Values from experiment

When LaPt2 (C15, Fd-3m, 24 atoms per cell) is measured, the unit cell volume is 470.2 Å³.

When C4H3Br2 (P-1, Z = 4, 297 K, diffraction) is measured, the unit cell volume is 540.6 Å³.

When NaMgF3 (Pnma, 20 atoms per cell, diffraction) is measured, the unit cell volume is 225.7 Å³.

Researchers measured LaBS3 (Pna21, 20 atoms per cell, single crystal, 300 K, single-crystal XRD) and found that its unit cell volume is 417.3 Å³.

When Cs2LiCeBr6 (elpasolite (cubic K2NaAlF6 type), Fm-3m, Z = 4, powder X-ray diffraction) is measured, the unit cell volume is 1419 Å³.

Researchers measured PbMoO4 (tetragonal, I41/a, 24 atoms per cell, single crystal) and found that its unit cell volume is 356.8 Å³.

When SbRh (Pnma, 8 atoms per cell, diffraction) is measured, the unit cell volume is 145.9 Å³.

Researchers measured LaTl3 (Pm-3m, 4 atoms per cell, experimental value quoted from Havinga et al. 1970) and found that its unit cell volume is 110.5 Å³.

Researchers measured FeV2O4 (spinel, Fd-3m, 56 atoms per cell, X-ray diffraction) and found that its unit cell volume is 605.5 Å³.

Researchers measured CeZn5 (P6/mmm, 6 atoms per cell, diffraction) and found that its unit cell volume is 109.3 Å³.

Researchers measured Y2B5Pd14 (I41/amd, Z = 4, diffraction) and found that its unit cell volume is 1187 Å³.

When H8C4NCl (P21/c, Z = 4, 150 K, diffraction) is measured, the unit cell volume is 608.8 Å³.